HSE06 hybrid DFT gives Co₂PtPd (space group #123) (+0.5% uniaxial strain along [001]) a density of states within about 0.2 eV of the Fermi level of 0.455 states/eV per atom, a spin polarisation near the Fermi level of -53.68 % and a largest spin moment on one atom of 2.374 μB.
HSE06 hybrid DFT predicts that Mo₂IrSi₃ (space group #123) (+3% biaxial strain in the (110) plane) has a density of states within about 0.2 eV of the Fermi level of 0.522 states/eV per atom, an energy relative to the unstrained cell of 19.46 meV/atom and a mean in-plane stress, positive in tension of 7.441 GPa.
DFT-LDA gives Pd₂CuSn (space group #123) a density of states within about 0.2 eV of the Fermi level of 0.373 states/eV per atom and a mean Fermi velocity of 7.042 10⁵ m/s.
HSE06 hybrid DFT gives In₃AlN₃P (space group #156) a density of states within about 0.2 eV of the Fermi level of 0.065 states/eV per atom.
r2SCAN meta-GGA predicts that HfWSiGe (space group #11) has a density of states within about 0.2 eV of the Fermi level of 0.386 states/eV per atom.
AM05 gives ordered Fe₃Ga₀.₅Al₀.₅ (space group #123) a density of states within about 0.2 eV of the Fermi level of 0.559 states/eV per atom, a spin polarisation near the Fermi level of -17.93 % and a largest spin moment on one atom of 2.297 μB.
BEEF-vdW predicts that L12 CrPt₃ (space group #221) (+1.5% biaxial strain in the (110) plane) has a density of states within about 0.2 eV of the Fermi level of 1.242 states/eV per atom, a mean Fermi velocity of 3.128 10⁵ m/s, a spin polarisation near the Fermi level of 54.64 % and a largest spin moment on one atom of 2.792 μB. In the lab, unstrained CrPt3 (Pm-3m) shows an ordered moment of 2.88 μB (for Cr, polarized neutron diffraction).
HSE06 hybrid DFT gives Ti₂WCu (space group #123) (on the lattice of Ti2WAl) a density of states within about 0.2 eV of the Fermi level of 0.777 states/eV per atom and a mean Fermi velocity of 4.080 10⁵ m/s.